SevenNet-l3i5 (machine-learned potential) predicts that tetragonal cadmium magnesium sulfide (CdMgS$_{2}$) (P4/mmm) (remark: without LO-TO splitting) has an ω$_{max}$(Γ) of 247 cm-1.

r2SCAN predicts that Ba2Mg12Ge7 (P-3) (remark: has imaginary modes; without LO-TO splitting) has an ω$_{max}$(Γ) of 311 cm-1.

r2SCAN gives trigonal barium tantalum oxide (BaTa$_{2}$O$_{6}$) (P$\bar{3}$1m) (+3% biaxial strain in the (11-20) plane) (remark: without LO-TO splitting) an ω$_{max}$(Γ) of 765 cm-1.

r2SCAN gives monoclinic tantalum molybdenum nitride (TaMo$_{2}$N) (C2/m) (on the lattice of TaV2N) (remark: without LO-TO splitting) an ω$_{max}$(Γ) of 841 cm-1.

r²SCAN+rVV10 predicts that C5H6LiN3O3 (P21/c) (remark: without LO-TO splitting) has an ω$_{max}$(Γ) of 3755 cm-1.

r2SCAN predicts that orthorhombic perovskite SrZrO$_{3}$ (Pnma) (remark: without LO-TO splitting) has an ω$_{max}$(Γ) of 787 cm-1.

r²SCAN+U gives monoclinic Mo(PO$_{4}$)F (C2/m) (remark: without LO-TO splitting) an ω$_{max}$(Γ) of 1144 cm-1.

r2SCAN gives orthorhombic Ba$_{3}$WO$_{5}$Cl$_{2}$ (Cmcm) (remark: without LO-TO splitting) an ω$_{max}$(Γ) of 927 cm-1.

MACE-MPA-0 (machine-learned potential) predicts that trigonal intermetallic NiAgCuAl$_{5}$ (P3m1) (remark: without LO-TO splitting) has an ω$_{max}$(Γ) of 315 cm-1.

PBEsol predicts that tetragonal nickel boride (Ni$_{2}$B) (I4/mcm) (-2.4% uniaxial strain along [001]) (remark: without LO-TO splitting) has an ω$_{max}$(Γ) of 498 cm-1.

r2SCAN gives rhombohedral Sn$_{2}$Pb$_{3}$Se$_{2}$Te$_{3}$ (R3m) (-2.4% uniaxial strain along [1-100], other dimensions held) (remark: without LO-TO splitting) an ω$_{max}$(Γ) of 146 cm-1.

HSE06 gives orthorhombic hafnium tungsten nitride (Hf$_{2}$WN$_{3}$) (Immm) (remark: without LO-TO splitting) an ω$_{max}$(Γ) of 563 cm-1.

r²SCAN+rVV10 predicts that alpha-nitrogen (N) (remark: without LO-TO splitting) has an ω$_{max}$(Γ) of 2414 cm-1. Experimentally, N (Pa-3) has a highest zone-centre phonon of 2328 cm⁻¹ (Raman).

r2SCAN gives AlB2-type BaGa$_{2}$ (remark: without LO-TO splitting) an ω$_{max}$(Γ) of 188 cm-1.

r2SCAN gives tetragonal intermetallic Sc$_{2}$Sn (I4/mmm) (remark: without LO-TO splitting) an ω$_{max}$(Γ) of 207 cm-1.

PBEsol gives orthorhombic intermetallic ZnZr$_{3}$ (Cmcm) (remark: without LO-TO splitting) an ω$_{max}$(Γ) of 204 cm-1.

r²SCAN+rVV10 gives monoclinic GeS (P2$_{1}$/m) (remark: without LO-TO splitting) an ω$_{max}$(Γ) of 319 cm-1.

r2SCAN gives trigonal ScInTeO$_{6}$ (P$\bar{3}$1c) (remark: without LO-TO splitting) an ω$_{max}$(Γ) of 730 cm-1.

r2SCAN predicts that trigonal SiGe (P3m1) (remark: without LO-TO splitting) has an ω$_{max}$(Γ) of 415 cm-1. In experiments on Si0.5Ge0.5 (diamond-type random alloy, Fd-3m), the highest zone-centre phonon is 490 cm⁻¹ (film, 300 K, Raman scattering).

r2SCAN predicts that orthorhombic Na$_{2}$BO$_{2}$(OH) (Pnma) (remark: without LO-TO splitting) has an ω$_{max}$(Γ) of 2692 cm-1.

HSEsol gives cubic strontium palladium fluoride (SrPdF$_{6}$) (Fm$\bar{3}$m) (+3% biaxial strain in the (001) plane, other dimensions held) (remark: without LO-TO splitting) an ω$_{max}$(Γ) of 630 cm-1.

PBEsol gives RuIrNi2Cu8 (I4/mmm) (remark: without LO-TO splitting) an ω$_{max}$(Γ) of 276 cm-1.

HSE06 gives hexagonal perovskite Ba$_{5}$Ta$_{4}$O$_{15}$ (+1.6% uniaxial strain along [1-100]) (remark: without LO-TO splitting) an ω$_{max}$(Γ) of 874 cm-1.

r2SCAN gives monoclinic Ba$_{2}$Ca$_{2}$SiGeTe$_{8}$ (Pm) (remark: without LO-TO splitting) an ω$_{max}$(Γ) of 371 cm-1.